First-principles data

Co₄ZnGa₁₁ (P2/m) | DFT-r2SCAN | mean atomic volume 15.2 Å3/atom
GaBr₂I (P1̄), at 6 GPa | BEEF-vdW | mean atomic volume 28.5 Å3/atom
NiO₂F₂ (P1̄), +1.2% [010] uniaxial strain | rVV10 | mean atomic volume 11.5 Å3/atom
VMo₂AlC₂ (P6₃/mmc) | DFT-r2SCAN | mean atomic volume 11.8 Å3/atom
CaNiO₃ (P6₃mc) | DFT-PBEsol | mean atomic volume 11.1 Å3/atom
Fr2NaBi (P63/mmc) | r2SCAN+rVV10 | mean atomic volume 49.0 Å3/atom
Sc₅Mg₂Hf (I4/mmm) | DFT-r2SCAN | mean atomic volume 23.8 Å3/atom
NbRu2Mo3 (Amm2) | PET-OMAD-S (machine-learned potential) | mean atomic volume 15.1 Å3/atom
Ta₆W₅Nb (Immm), under biaxial strain of -0.5% in the (001) plane | PET-OMAD-S (machine-learned potential) | mean atomic volume 16.6 Å3/atom
cobalt(III) phosphate (Cmcm) | r2SCAN+U | mean atomic volume 10.6 Å3/atom
ZrMn₆GaGe₅ (P6̄m2) | DFT-HSE06 (remark: doubtful) | mean atomic volume 16.6 Å3/atom
ZrNi₃Ge₂Si₂ (Pm) | DFT-HSE06 | mean atomic volume 14.2 Å3/atom
C₆H₆O₄ (P2₁/m) | r2SCAN+rVV10 | mean atomic volume 8.9 Å3/atom [observed: volume = 9.47 Å³/atom (293 K, diffraction)]
MgAg₂ZrSe₄ (I4̄) | DFT-r2SCAN | mean atomic volume 27.4 Å3/atom
Zn₄S₂SeTe (Amm2) | DFT-HSE06 | mean atomic volume 22.9 Å3/atom
AlB2-type magnesium diboride (P6/mmm) | DFT-PBEsol | mean atomic volume 9.5 Å3/atom [observed: volume = 9.68 Å³/atom (diffraction)]
Hg₃ZnS₂Te₂ (P3m1), under biaxial strain of +2.4% in the (0001) plane | DFT-r2SCAN | mean atomic volume 29.9 Å3/atom
rhombohedral La2NiMnO6 (R-3) | DFT-r2SCAN | mean atomic volume 11.6 Å3/atom
Bi₂VTe₅ (P1̄) | r2SCAN+rVV10 | mean atomic volume 32.1 Å3/atom
Cu₂₅As₂Se₁₀ (P1) | DFT-PBEsol | mean atomic volume 15.7 Å3/atom
Li₂PbGeS₄ (I4̄2m) | r2SCAN+rVV10+SOC | mean atomic volume 20.6 Å3/atom
LiGaTi₂O₆ (P3̄1m) | DFT-r2SCAN | mean atomic volume 9.6 Å3/atom
TiFeSi (Pnma) | DFT-r2SCAN | mean atomic volume 13.4 Å3/atom [observed: TiFeSi (Ima2): volume = 13.23 Å³/atom (diffraction)]
AgAlSnTe₄ (I4̄) | PBEsol+D3(BJ) | mean atomic volume 30.4 Å3/atom